Calculated properties

Calculations on BaSr2PbI8 [P2/m] with r2SCAN+rVV10 yield a cell volume per atom of 47.1 Å³/atom.
With r2SCAN+D3(BJ), we obtain for N [R-3c] (under 2 GPa pressure) (remark: doubtful: the pseudopotential, basis or grid may have caused an error) a cell volume per atom of 15.5 Å³/atom.
Calculations on the potassium lithium hafnium oxide KLiHfO3 [Cmcm] with r²SCAN yield a cell volume per atom of 13.4 Å³/atom.
With OFR2, we obtain for HgSnAs [C2] a cell volume per atom of 26.4 Å³/atom.
Calculations on La2CuNiO5 [C2/m] with r2SCAN+U yield a cell volume per atom of 13.0 Å³/atom.
Calculations on the radium strontium oxide Ra4SrO5 [I4/m] with AM05 yield a cell volume per atom of 21.9 Å³/atom.
With r2SCAN+rVV10, we obtain for the thallium cerium copper selenide TlCeCuSe3 [Cmcm] a cell volume per atom of 26.0 Å³/atom.
Calculations on the strontium gallium aluminum germanide Sr2Ga3Al4Ge [P-4m2] with r²SCAN yield a cell volume per atom of 21.4 Å³/atom.
Calculations on ordered Sc2Hf2.5Zr0.5Co2 [P1] with r²SCAN yield a cell volume per atom of 19.1 Å³/atom.
With PBEsol, we obtain for the palladium iridium telluride PdIrTe3 [Cmc21] a cell volume per atom of 22.8 Å³/atom.
Calculations on intermetallic MnAuZn2 [I-4m2] with r²SCAN yield a cell volume per atom of 15.0 Å³/atom.
Calculations on Hf2ZrSe3Te3 [P3m1] with rev-vdW-DF2 yield a cell volume per atom of 27.3 Å³/atom.
Calculations on the lanthanum gold germanide LaAu2Ge2 [I4/mmm] with vdW-DF-cx yield a cell volume per atom of 20.5 Å³/atom.
With r²SCAN, we obtain for intermetallic LaPd4CuZn2 [R-3m] a cell volume per atom of 16.9 Å³/atom.
Measurements on BaBr2 (Pnma) find a volume of 33.90 Å³/atom (diffraction). With r2SCAN+rVV10, we obtain for orthorhombic BaBr2 a cell volume per atom of 33.6 Å³/atom.
Calculations on Sr3Al2HfO9 [P-3m1] with r²SCAN yield a cell volume per atom of 11.9 Å³/atom.
With MACE-MPA-0 (machine-learned potential), we obtain for intermetallic ZrVAl2 [P4/mmm] a cell volume per atom of 16.7 Å³/atom.
Calculations on the titanium gallium carbide Ti3GaC [Pm-3m] with r²SCAN yield a cell volume per atom of 14.3 Å³/atom.
With r2SCAN+D3(BJ), we obtain for the copper silver aluminum telluride CuAgAl2Te4 [I-4] a cell volume per atom of 28.4 Å³/atom.
Calculations on Rb(NH3)2S [C2/c] with r2SCAN+rVV10 yield a cell volume per atom of 12.1 Å³/atom.
Calculations on HHgCl3 [P-1] (under 3 GPa pressure) with r2SCAN+D3(BJ) yield a cell volume per atom of 20.8 Å³/atom.
With PET-OMat-S (machine-learned potential), we obtain for ordered In0.5Ga0.5Sb0.5As0.5 [Pmm2] a cell volume per atom of 29.8 Å³/atom.
Calculations on ordered Cd0.75Zn0.25Se [Cm] with N12 yield a cell volume per atom of 26.9 Å³/atom.
Calculations on H2Te [P21/m] with r2SCAN+rVV10 yield a cell volume per atom of 19.2 Å³/atom.
With r²SCAN, we obtain for intermetallic Sc4MgPdZn2 [R-3m] a cell volume per atom of 19.3 Å³/atom.
With PBEsol, we obtain for BaCaSn [Pnma] a cell volume per atom of 36.6 Å³/atom.
With r²SCAN, we obtain for Ca2AgO3 [Aem2] a cell volume per atom of 13.6 Å³/atom.
Calculations on IrRh2Al4 [Cmmm] with PBEsol yield a cell volume per atom of 14.6 Å³/atom.
With HSE06, we obtain for intermetallic Ni3Rh [Pm-3m] a cell volume per atom of 11.9 Å³/atom.
Calculations on ordered Hf0.5Ti0.5GeO4 [Cmmm] with PBEsol yield a cell volume per atom of 10.4 Å³/atom.
With PET-OMAD-S (machine-learned potential), we obtain for intermetallic Al3Mo2Cu [P4/mmm] ((001)-plane biaxial strain: -2%) a cell volume per atom of 14.3 Å³/atom.
Calculations on intermetallic W2CoNiAl4 [P4/mmm] with MACE-MPA-0 (machine-learned potential) yield a cell volume per atom of 13.3 Å³/atom.